crystal  space group  system  theory  remark  result  expt.
Pb3Ge5  No. 38  (010) in-plane biaxial strain of +0.75%  r²SCAN  -  distance from Pb to its farthest first-shell neighbor 2.902 Å; strain perpendicular to the (010) plane -0.586 %  -
CuAu-ordered In0.5Al0.5As  No. 115  substitutional Si impurity at the Al site, growth conditions most conducive to defect formation  r2SCAN+rVV10 with HSE06 band edges  -  E_f(q = +1, EF = E_VBM) -0.36 eV; E_f(q = 0, EF = E_VBM) 1.16 eV; E_f(q = -1, EF = E_VBM) 3.14 eV  -
CuBa2O3  No. 71  substitutional Sn impurity at the Cu site, substitution level 1/5  PBEsol  -  density of electronic states g(E) within roughly 0.4 eV on either side of the Fermi level 0.169 states/eV per atom  -
ordered In0.5Al0.5F3  No. 163  -  r²SCAN  -  distance between the nearest aluminum and fluorine atoms 1.81 Å; distance between the nearest indium and fluorine atoms 2.08 Å  -
Pa2CoC2  I4/mmm  -  r²SCAN  -  interband part of Im ε(ω) at a photon energy of 3 eV 18; interband part of Im ε(ω) at a photon energy of 5 eV 9.3  -
Ca4OSe3  No. 4  non-spin-polarized  r²SCAN  -  E_form -2.33 eV/atom  -
Ga2K2As2O  No. 12  -  r²SCAN  -  me*[010] 0.12 m0; electron effective mass at 11° from the a axis 0.86 m0; electron effective mass at 11° from the normal to the ab plane 1.0 m0  -
SrYRh2In4  Amm2  -  r²SCAN  -  plasma energy 4.04 eV; root-mean-square Fermi velocity 5.37 ×10⁵ m/s; bulk resistivity × electron mean free path 17.0 ×10⁻¹⁶ Ω m²; lowest Drude plasma frequency 3.78 eV; ωp,max 4.33 eV; resistivity scaling figure of merit ρλ for the best axis 14.8 ×10⁻¹⁶ Ω m²  -
Co7AgGe8Te8(001) surface  No. 1  -  r²SCAN  -  surface energy σ 0.49 J/m2  -
GaAgTeSe  No. 9  -  r²SCAN  -  RI for light linearly polarised in the direction θ = 61° (from z), φ = 180° (from x) 2.970; refractive index for light polarized along the b axis 2.980; RI for light linearly polarised in the direction θ = 29° (from z), φ = 0° (from x) 3.000  -
RhBiTeO6  No. 163  hole carriers  r2SCAN with spin–orbit coupling  The undoped crystal's own electrons and holes change the coefficient by 10 μV/K or more up to 10¹⁸ per cm³ at 900 K, and the second set's often at heavier doping and lower temperature too. Those values hang on the gap, and on giving electrons and holes the same relaxation time. r2SCAN usually makes a gap too narrow. HSE06 gives these bands a gap of 2.36 eV  maximum S²σ/τ at 300 K 11 ×10¹⁰ W/(m K² s); maximum S²σ/τ at 600 K 18 ×10¹⁰ W/(m K² s); maximum S²σ/τ at 900 K 22 ×10¹⁰ W/(m K² s)  -
a-Ge–Se (15 at.% Ge and 85 at.% Se)  -  -  r²SCAN  a learned potential made the glass  static relative permittivity 8.296  -
VYO4  No. 63  substitutional Zr impurity at the Y site, growth conditions most conducive to defect formation  r2SCAN with HSE06 band edges  further charges may be stable  E_f(q = +1, EF = E_VBM) -2.72 eV; E_f(q = 0, EF = E_VBM) 1.01 eV  -
ScTi2P  Cmcm  -  r²SCAN  -  Sc 3d partial density of states at the Fermi level per eV per Sc atom 0.38; Ti 3d partial density of states at the Fermi level per eV per Ti atom 0.93; P 3p partial density of states at the Fermi level per eV per P atom 0.041  -
Sr4Zr3TiO12  P-1  Ti vacancy, in the growth that favours it most  r2SCAN with HSE06 band edges  -  E_f(q = -4, EF = E_VBM) 12.39 eV  -
Zr8C2O  C2/m  (111) surface  r2SCAN+rVV10  -  surface energy σ 2.08 J/m2  -
V2InK3Cl9  No. 164  -  r2SCAN+U+rVV10  -  conduction-band effective mass 4.40 m0  -
Zn2CuMg2  No. 59  -  r²SCAN  -  volume per atom 16.1 Å³ per atom  -
Ba2IrZn  R3m  -  r2SCAN+rVV10  -  E_exf 29.8 meV Å⁻²; exfoliation energy per atom 127 meV/atom; N(EF) of the monolayer 0.57 per eV per atom; work function W of the 2D sheet 2.76 eV; layer thickness between outermost atomic planes 4.06 Å  -
ordered TiRhGa0.5Al0.5  No. 187  -  WC  -  density of electronic states g(E) within roughly 0.2 eV on either side of the Fermi level 0.650 states/eV per atom  -
ordered BaTe0.5Se0.5  No. 123  -  HSE06  -  theoretical band gap 2.47 eV  -
C21H48N3NaZn  P1  -  r2SCAN+rVV10  -  per-atom electron population of the occupied Zn(3d) states 9.9; Zn 3d-band center vs. VBM (occupied states) -5.68 eV; per-atom electron population of the occupied C(2p) states 3.1; C 2p-band center vs. VBM (occupied states) -6.14 eV; per-atom electron population of the occupied N(2p) states 3.5; N 2p-band center vs. VBM (occupied states) -4.87 eV  -
C4H18Cl4CoN8O4  No. 14  -  r2SCAN+rVV10  -  principal EFG component Vzz at the Co site -20.1 ×10²¹ V/m²; Co quadrupolar asymmetry parameter ηQ 0.09; absolute value of the nuclear quadrupole coupling constant of cobalt 204 MHz; maximum cobalt nuclear quadrupole resonance (NQR) frequency 43.8 MHz  -
wurtzite BeO  No. 186  -  HSE06  -  theoretical band gap 9.58 eV  band gap = 10.6 eV (wurtzite)